KSnAs (space group P63mc, hexagonal); r2SCAN+rVV10; m* of holes parallel to the (001) plane 1.8 m_e; effective mass of holes in the c direction 0.16 m_e
YRuSb2 (space group P4/nmm, tetragonal); r²SCAN; small-sphere absorption in water over the 400–700 nm range 19 μm²/μm³; small-sphere absorption in water over the 700–1350 nm range 6.0 μm²/μm³
Sc4SbN3 (space group P63/mmc); r²SCAN; average Sc vibrational frequency ω_av 264 1/cm; average Sb vibrational frequency ω_av 120 1/cm; average N vibrational frequency ω_av 456 1/cm
Li3PO4 (space group P-43m); HSE06; computed energy band gap 6.96 eV [expt.: Li3PO4 (Pnma): optical gap 8.37 eV (single crystal, 78 K, optical absorption edge at K = 100 cm-1)]
Hg2Zn3S4Se (space group I-4m2), (100) surface, 5.9 Å film; r²SCAN; valence band maximum below the vacuum level 5.81 eV
MoOF (space group P3m1); r2SCAN+U+rVV10 and HSE06; maximum longitudinal piezoelectric modulus e 0.28 C/m2; largest longitudinal piezoelectric charge coefficient 6.0 pC/N; highest shear-mode piezoelectric charge coefficient 8.1 pC/N; hydrostatic d coefficient magnitude 5.8 pC/N; max. longitudinal piezo voltage constant g 152 mV m/N; maximum k_t² 3.5 %
MgAlCrS4 (space group Pnma); r2SCAN+rVV10; bulk modulus B_0 74 GPa
La4P3 (space group I-43d); r2SCAN+rVV10; main component V_zz of the EFG tensor at La -7.23 ×10²¹ V/m²; lanthanum electric field gradient (EFG) asymmetry parameter 0.00; La quadrupolar coupling constant C_Q (absolute value) 36.0 MHz; highest pure quadrupole resonance frequency of lanthanum 7.72 MHz; main component V_zz of the EFG tensor at P 2.07 ×10²¹ V/m²; phosphorus electric field gradient (EFG) asymmetry parameter 0.00
Ag3CuO2 (space group R-3m, rhombohedral), S dopant on an O site, sublattice concentration 1/8; LC-ωPBE; computed largest gap near E_F 6.678 eV; computed energy gap between occupied and unoccupied states 6.678 eV
zinc-blende GeSi (space group F-43m, cubic), Co dopant on a Si site, in the growth regime where the defect forms most readily; r2SCAN with HSE06 band edges; E_form (E_F at midgap) 2.84 eV
ZrTa5Mo6 (space group Immm), (001) surface, 20.4 Å film; HSE06; computed energy band gap 0.00 eV
a-Te-Si-Sb (15 at.% Si and 9 at.% Sb, balance Te); r2SCAN+rVV10 (remark: a learned potential made the glass); mean Born effective charge (BEC) on antimony atoms 2.81 e; mean Born effective charge (BEC) on silicon atoms 2.03 e; mean Born effective charge (BEC) on tellurium atoms -0.72 e